Computed values

monoclinic barium magnesium disilicate | r2SCAN, quasi-harmonic to first order | mean linear thermal expansion coefficient at 300 K from r2SCAN 9.5 ppm/K | linear thermal expansivity α averaged from 300 K to 1000 K using the r2SCAN meta-GGA 10.7 ppm/K | r2SCAN Grüneisen parameter γ at 300 K 1.15 | thermal pressure coefficient αK_T at 300 K calculated with r²SCAN 2.25 MPa/K [experimental value: linear thermal expansion coefficient = 10.3 10⁻⁶/K (303 to 1273 K, high-temperature X-ray powder diffraction)]
Ho$_6$WO$_{12}$ (space group R$\bar{3}$) | r2SCAN, quasi-harmonic to first order | mean linear thermal expansion coefficient at 300 K from r2SCAN 8.2 ppm/K | linear thermal expansivity α averaged from 300 K to 1000 K using the r2SCAN meta-GGA 9.3 ppm/K | r2SCAN Grüneisen parameter γ at 300 K 1.59 | thermal pressure coefficient αK_T at 300 K calculated with r²SCAN 3.94 MPa/K